Computed values

crystal; symmetry; case; expt.; method; remark; result
cubic perovskite BaNbO3; Pm-3m, #221; -; volume = 13.18 Å³/atom (diffraction); DFT (r2SCAN); -; volume 14 Å³ per atom
Mg16ZrAl12; I-43m, #217; -; -; DFT (r2SCAN); -; "density 2.37 g/cm³; energy above competing phases 29 meV/atom; cohesive energy 2.69 eV/atom; states at Fermi level 0.47 per eV per atom"
Sn3(PO4)2; P21/c, #14; -; volume = 16.85 Å³/atom (diffraction); r2SCAN+rVV10; -; volume 16 Å³ per atom
SrHgO2; R-3m; -0.75% biaxial strain in the (0001) plane; -; MACE-MPA-0 (machine-learned potential); -; "energy relative to the unstrained cell 0.660 meV/atom; mean in-plane stress, positive in tension -0.670 GPa"
Sr3Fe2O4Cl2; I4/mmm, #139; -; ordered moment = 2.82 μB (for Fe); DFT (r2SCAN); -; "largest atomic moment 3.34 μB; magnetisation 0.00 T; lead of parallel spins over the best other order -184 meV per magnetic atom"
WS2, doped with 10^19.7 cm⁻³ Nb, grown at 675 °C with anion share 0.6 and 10^−0.5 bar of hydrogen, annealed at 650 °C; -; -; -; VASP (PBEsol with hybrid band edges); hydrogen from H2 or its compound with the anion, whichever gives it the lower chemical potential; "log10 of the holes per cm³ 18.52; acceptor level 0.186 eV; supersaturation -0.215 eV"
Ga2AlNAs2; I-4m2, #119; -; -; DFT (PBE); -; volume 19 Å³ per atom
LiAg2; P-3m1, #164; -; -; r2SCAN+rVV10; -; "density 7.59 g/cm³; energy above competing phases 40 meV/atom; cohesive energy 2.72 eV/atom; states at Fermi level 0.28 per eV per atom"
CoNiBe2; P4/mmm; -; -; DFT (r2SCAN); -; net moment 0.0 μB per atom
β-GaSe; P63/mmc; sheet, 2 layers; -; r2SCAN+D3(BJ); -; cleavage energy 0.3 J/m²
fluorite-type CoSi2; Fm-3m; +2% uniaxial strain along [110]; -; PET-MAD-S 1.6 (machine-learned potential); -; lowest optical phonon at the zone centre (negative if imaginary) 284.1 cm⁻¹
Ti3Co3B2P; P-62m, #189; -; -; DFT (r2SCAN); -; resistivity at 300 K of a square wire 8 nm wide in r2SCAN 11.9 μΩ cm
KTaSe3; Pm-3m; -; -; PET-MAD-S 1.6 (machine-learned potential); -; bulk modulus 72 GPa
HfZrS4; -; two-dimensional (2D) nanosheet, using the HfTiS4 cell parameters; -; DFT (PBE); -; hole mass (harmonic mean over directions) 0.248 m_e
GdMg6Pt3; P-6m2, #187; -; -; DFT (r2SCAN); the magnetic order is undecided; net moment 0.0 μB per atom
SrCaS2; P4/mmm, #123; -; -; PET-MAD-S 1.6 (machine-learned potential); -; "mean lattice thermal conductivity at 300 K 9.844 W/(m K); lattice thermal conductivity across the c axis at 300 K 10.08 W/(m K); lattice thermal conductivity along the c axis at 300 K 9.377 W/(m K); mean lattice thermal conductivity at 300 K with a single isotope of each element 10.00 W/(m K)"
RbMnSb; P4/nmm, #129; -; -; DFT (PBE); -; energy of formation -0.2 eV per atom
Zr2OsPtSb2; I-42d, #122; -; -; DFT (PBE); -; net moment 0.0 μB per atom
rock-salt MgSe; Fm-3m; +3% uniaxial strain along [110], other dimensions held; -; DFT (r2SCAN); -; mean electron mass 0.31 electron masses
Al3NP2; Imm2, #44; -; -; DFT (PBEsol); -; "lowest optical phonon at the zone centre (negative if imaginary) 136.3 cm⁻¹; mean lattice thermal conductivity at 300 K 42.90 W/(m K); mean lattice thermal conductivity at 300 K with a single isotope of each element 42.91 W/(m K)"
LaCoIn5; P4/mmm, #123; -; -; DFT (r2SCAN); -; "shear modulus 40.3 GPa; Young's modulus 101 GPa"
Li2CoS2; I212121, #24; -; -; DFT (PBEsol); -; density 2.86 g/cm³
IrZnB; Fdd2; -; -; DFT (PBE); -; "density 11.75 g/cm³; energy above competing phases 128 meV/atom; cohesive energy 5.04 eV/atom; states at Fermi level 0.26 per eV per atom"
half-Heusler ZrRuSb; -; -; -; DFT (PBEsol); -; "phonon-limited resistivity at 300 K along the best direction 55.84 μΩ cm; ratio of the highest to the lowest resistivity by direction 1.00; resistivity at 300 K of a square wire 8 nm wide 67.1 μΩ cm"